Simulation summary

| Formula | Symmetry | System | Theory | Remark | Result | observed |
|---|---|---|---|---|---|---|
| LaBN2 | P-1 | - | HSE06 | - | computed band gap 3.25 eV | - |
| ordered In0.25Ga0.75P0.75As0.25 | R3m | - | GW (G₀W₀@r²SCAN) | - | computed band gap 1.24 eV | - |
| Sc3PdCu2 | P-3m1 | - | r2SCAN | - | elastic tensor component C11 161 GPa; elastic tensor component C12 77.6 GPa; elastic tensor component C13 73.9 GPa; elastic tensor component C33 164 GPa; elastic tensor component C44 38.0 GPa; elastic tensor component C14 -5.1 GPa | - |
| ZrNi2Ga on Si(110) | - | - | r²SCAN with HSE06 band edges | this method failed its lab check | Ec − EF at the interface 0.35 eV; EF − Ev at the interface 0.77 eV | - |
| lapieite (CuNiSbS3) | - | - | r2SCAN | - | maximum thickness-shear-mode (TSM) coupling coefficient k² 0.2 %; largest effective e31 of a substrate-clamped film 0.17 C/m2; maximum energy harvesting figure of merit 0.14 GPa | - |
| Cs3LaY2Se6 | C2/m | - | r²SCAN+rVV10 | - | hole eff. mass (a direction) 0.68 m_e; hole effective mass along the b axis 0.69 m_e; hole effective mass mh* normal to the (001) plane 4.1 m_e | - |
| MgSnTe2 | R-3m | holes | r²SCAN + spin-orbit coupling | The undoped crystal's own electrons and holes change the coefficient by 10 μV/K or more up to 10¹⁹ per cm³ at 300 K, up to 10²⁰ at 600 K and up to 10²⁰ at 900 K, and the second set's often at heavier doping and lower temperature too. Those values, of which some even have their sign reversed, hang on the overlap, and on giving electrons and holes the same relaxation time. r2SCAN can close a real gap. HSE06 gives these bands no gap | peak τ-scaled power factor σS²/τ at room temperature 1.4 ×10¹⁰ W/(m K² s); peak τ-scaled power factor σS²/τ at 600 K 9.3 ×10¹⁰ W/(m K² s); peak τ-scaled power factor σS²/τ at 900 K 27 ×10¹⁰ W/(m K² s) | - |
| SrLaSbTe | R3m | substitutional magnesium impurity at the lanthanum site | r²SCAN+rVV10 with HSE06 band edges | - | E(0/−1) - E_VBM 0.03 eV; E_CBM - E(0/−1) 0.89 eV | - |
| PdB | Cmcm | - | HSE06 | - | N(E) within ~0.2 eV of EF 0.256 states/eV per atom; mean Fermi speed 7.703 10⁵ m/s | - |
| Ni4Rh3Zn | I4/mmm | - | r2SCAN | - | Zn quadrupolar coupling constant CQ (absolute value) 9.14 MHz; highest zero-field quadrupole resonance frequency of the Zn nuclei 2.74 MHz | - |
| NbRh5 | Cmmm | (001) plane strained biaxially by +1.2% | MS1 | - | N(E) within ~0.2 eV of EF 0.710 states/eV per atom | - |
| Zr6MnP2 | P-62m | - | r2SCAN | - | plasma frequency 1.96 eV; rms Fermi velocity ⟨v_F²⟩^(1/2) 2.26 ×10⁵ m/s; electrical resistivity times electron MFP 30.8 ×10⁻¹⁶ Ω m²; minimum plasma energy ħω_p 1.60 eV; maximum plasma energy ħω_p 2.53 eV; resistivity–mean free path product along the best axis 18.7 ×10⁻¹⁶ Ω m² | - |
| ordered Sc0.5Al0.5N | R3m | (0001) plane strained biaxially by +1% | r2SCAN | - | strain along the (0001) plane normal -0.560 % | - |
| AlN | Fm-3m | aluminum antisite on the nitrogen site | r²SCAN with HSE06 band edges | further charges may be stable | E(+1/0) - E_VBM 3.42 eV; E_CBM - E(+1/0) 2.64 eV; E(0/−1) - E_VBM 3.52 eV; E_CBM - E(0/−1) 2.54 eV | - |
| bromide sodalite Na4Al3Si3O12Br | - | - | r2SCAN | - | elastic tensor component C11 91.8 GPa; elastic tensor component C12 43.4 GPa; elastic tensor component C44 35.6 GPa | - |
| demicheleite-(Br) (BiSBr) | Pnma | - | revTPSS | - | computed direct band gap 2.10 eV | BiSBr (Pnma): smallest direct gap = 1.97 eV (nanostructure, diffuse reflectance) |